formula  space group  case  measured  functional  remark  calculated band-gap energy [eV]
C11H17NO3S  P-1  -  -  HSE06  -  5.10
Zn2Au3Mg  P4/mmm, No. 123  -  -  r²SCAN  -  0.00
Y4PtAsTe2  P2/m  -  -  r²SCAN+rVV10  -  0.00
Bi2O2(TeO3)  Aem2  -  band gap 3.21 eV  HSE06  -  3.36
Cu2Fe5P6O24  P-1, No. 2  -  -  r²SCAN+U  -  0.82
NpInLi2O6  R3, No. 146  -  -  r²SCAN  -  1.16
K3TmP2O8  P2_1/m, No. 11  -  -  GW (G₀W₀@r²SCAN)  4f levels left out  8.60
SnNp3Rb3S8  R-3m, No. 166  -  -  r²SCAN+rVV10  -  0.13
C20H8N2S4  P21/c  -  -  r²SCAN+rVV10  -  2.01
Zr3BrCl7  P3m1  -  -  HSE06  -  1.62
griceite (lithium fluoride)  -  -  band gap 13.6 eV (direct)  HSE06  -  11.79
CuBaAs  I4_1md, No. 109  -  -  HSE06  -  0.72
half-Heusler IrZrAs  -  -  -  HSE12  -  1.33
Mo2UNa2O10  P2_12_12_1, No. 19  -  -  r²SCAN  -  2.66
PtLaBN  P4/nmm, No. 129  -  band gap 0 eV (a metal, no gap)  r²SCAN  -  0.00
In4Se3S  Pm, No. 6  -  -  GW (G₀W₀@r²SCAN)  -  1.52
MnFeCaGe2  I-4m2, No. 119  -  -  HSE06  -  0.00
Ac4N2Te2Se  C2/m, No. 12  -  -  r²SCAN+rVV10  -  1.16
AuNbP2O8  C2/m, No. 12  -  -  HSE06  -  2.53
PoSe3  Im-3m, No. 229  biaxially strained by +2.25% in the (001) plane  -  HSE06  -  0.00
Cu2Al2Te3Se  C2  -  -  DD-r²SCANH with spin-orbit coupling  -  2.04
zircon-type LuVO4  I41/amd  -1% uniaxial strain along [110]  unstrained LuVO4 (I41/amd): band gap 3.79 eV (normal-incidence reflectance maximum)  HSE06  -  4.48
IrCuKBr6  C2, No. 5  -  -  HSE06  -  1.40
CoWO6C  Pc, No. 7  -  -  r²SCAN+U+rVV10  -  3.10